DFT results

At the PW91 level, a slab cut parallel to the (0001) plane of Mg₃Sn (thickness: approx. 13 Å) shows a work function of 3.62 eV.
According to DFT-r2SCAN, La₃WN₅ (space group No. 186) has a density of 7.49 g/cm³, an energy above competing phases of 161 meV/atom and a cohesive energy of 6.13 eV/atom.
At the BLYP level, a freestanding sheet of TiSSe (biaxial strain ε_∥ = -1.2%) shows a calculated band gap of 0.00 eV.
At the r²SCAN+rVV10 with independent particles and HSE06's gap level, Sn₂(BO₃)Br (space group No. 150) (gap: HSE06, wavelength: 589, thickness: 500) shows an electronic permittivity by independent particles of 4.67.
According to DFT-HSE06, monoclinic sodium yttrium chloride (space group No. 14) has a calculated band gap of 6.67 eV.
At the DFT-PBEsol level, ordered In₀.₇₅Ga₀.₂₅Sb (space group No. 215) shows a bulk modulus of 45 GPa.
According to DFT-r2SCAN, NbTi₃N₄ (space group No. 65) has a density of states within about 0.2 eV of the Fermi level of 0.423 states/eV per atom, a shear modulus (Hill average) of 191.5 GPa, a Young's modulus (Hill average) of 474.5 GPa, a Poisson's ratio (Hill average) of 0.239, a longitudinal speed of sound in a polycrystal of 9.497 km/s and a transverse speed of sound in a polycrystal of 5.562 km/s.
According to DFT-PBEsol, CuAg₃O₂ (space group No. 166) has a density of 7.213 g/cm³, a mean distance to the nearest neighbour of 1.931 Å, a mean distance from Cu to its 2 nearest neighbours of 1.799 Å and a mean distance from Ag to its 2 nearest neighbours of 2.064 Å.
At the DFT (LDA) level, AuAgLi₂ (space group No. 225) shows a density of states within about 0.2 eV of the Fermi level of 0.268 states/eV per atom, a mean Fermi velocity of 9.992 10⁵ m/s, a shear modulus (Hill average) of 16.75 GPa, a Young's modulus (Hill average) of 46.56 GPa, an elastic constant C11 of 73.18 GPa and an elastic constant C12 of 68.66 GPa.
At the DFT-r2SCAN level, B1 lanthanum monoarsenide shows a volume of 29.8 Å³/atom. As measured, it has a volume of 28.72 Å³/atom (diffraction).
According to r²SCAN+rVV10, lithium hexafluorophosphate (space group No. 14) has a static permittivity of 4.1.
According to DFT-r2SCAN, cerous phosphate (space group No. 88) has a calculated least direct gap of 0.89 eV.
At the isotropic Eliashberg theory in PBEsol level, RhHg4 (space group Im-3m) shows a superconducting temperature by isotropic Eliashberg theory of 1.6 K.
At the DFT-r2SCAN level, LiAgIn₂ (space group No. 216) shows an energy of formation of -0.15 eV/atom.
At the r²SCAN, from the optical spectrum level, Mg₅HgGa₃Al (space group No. 160) shows a plasma energy of the free electrons of 8.54 eV.
At the r²SCAN+rVV10 level, IrTeCl (space group Pmmn) shows an energy of formation of -0.45 eV/atom.
According to RPBE, RuCu₂Al₆ (space group No. 164) has a calculated band gap of 0.00 eV.
According to DFT-PBE, CsAlVF6 (space group Imma) has a density of 3.88 g/cm³, an energy above competing phases of 6 meV/atom and a cohesive energy of 4.91 eV/atom.
At the DFT-r2SCAN level, V(OH)₂ (space group No. 164) shows a density of 3.42 g/cm³, an energy above competing phases of 132 meV/atom and a cohesive energy of 4.53 eV/atom.
At the DFT-PBEsol level, cubic tantalum(IV) carbide shows a volume of 11.0 Å³/atom. In experiments on it, the volume is 11.04 Å³/atom (diffraction).
At the DFT-r2SCAN level, Cs2Mo3O9(SeO3) (space group P63) shows a static permittivity of 14.1.
At the DFT-r2SCAN level, titanium monohydride (space group No. 194) shows a volume of 9.3 Å³/atom.
At the r²SCAN+U level, CdFeO₃ (space group No. 2) shows an energy of formation of -1.31 eV/atom.
At the DFT-r2SCAN level, BaIrAsH (space group No. 129) shows a net moment of 0.00 μB/atom.
According to DFT-r2SCAN, Ca3Sc2Ti3O12 (space group P1) has an energy of formation of -3.51 eV/atom.
According to DFT-r2SCAN, PrAcO₂Te (space group No. 63) (remark: 4f moments left out) has a net moment of 0.00 μB/atom.
According to HSE06@PBE, 4H-ZnS (space group P63mc) has a calculated smallest direct gap of 3.450 eV. In the lab, it shows a band gap of 3.85 eV (4H).
According to DFT-HSE06, KTa₃O₅F₆ (space group No. 174) has a calculated band gap of 5.55 eV.
According to DFT-PBEsol, disodium selenide (space group No. 225) (with the lattice vectors of Na₂S) has a mean distance to the nearest neighbour of 2.819 Å and a mean distance from the Se site to its 8 nearest neighbours of 2.819 Å.
At the HSE06@PBE level, a sheet of HfTe2I2 shows a calculated smallest direct gap of 1.881 eV.
According to DFT-PBE, BaAs (space group P41212) has a density of 4.63 g/cm³ and a cohesive energy of 3.48 eV/atom.
At the DFT-r2SCAN level, Sc₂Pt₂Al (space group No. 71) shows an energy of formation of -1.20 eV/atom.